Computed values

Within PBEsol+DMFT, D022 VPd$_3$ is found to have an electronic specific heat coefficient of 16.224 mJ/(mol K²).

monoclinic Fe$_3$Sn$_4$ (C2/m) was studied in PBEsol+DMFT, where its electronic specific heat coefficient equals 101.08 mJ/(mol K²).

tetragonal Y$_3$CoZn$_2$ (P4/mmm) (at a pressure of 3 GPa) was studied in PBEsol+DMFT, where its electronic specific heat coefficient equals 17.988 mJ/(mol K²).

Within PBEsol+DMFT, a (100) film of CrP2 (about 7 Å thick, with W for the outermost Cr) is found to have an electronic specific heat coefficient of 2.808 mJ/(mol K²).

When NbGe2 (P6222) is measured, the Sommerfeld coefficient is 7.35 mJ/(mol K²) (by heat capacity, on a single crystal). tetragonal NbGe$_2$ (I4/mmm) was studied in PBEsol+DMFT, where its electronic specific heat coefficient equals 2.289 mJ/(mol K²).

Within PBEsol+DMFT, Ni3C (P6322) is found to have an electronic specific heat coefficient of 7.520 mJ/(mol K²).

YFeIn (C2/m) was studied in PBEsol+DMFT, where its electronic specific heat coefficient equals 15.282 mJ/(mol K²).

Within PBEsol+DMFT, tetragonal ordered PdS$_{0.5}$Se$_{0.5}$ (P-4m2) is found to have an electronic specific heat coefficient of 0.466 mJ/(mol K²).

orthorhombic Cr$_6$FeCo$_5$ (Immm) was studied in PBEsol+DMFT, where its electronic specific heat coefficient equals 308.8 mJ/(mol K²).

monoclinic TaV$_2$N (C2/m) was studied in PBEsol+DMFT, where its electronic specific heat coefficient equals 7.320 mJ/(mol K²).

trigonal TiCuAgF$_8$ (P3m1) (at a pressure of 12 GPa) was studied in PBEsol+DMFT, where its electronic specific heat coefficient equals 31.58 mJ/(mol K²).

tetragonal ZrPt$_2$Ni (I4/mmm) was studied in PBEsol+DMFT, where its electronic specific heat coefficient equals 6.104 mJ/(mol K²).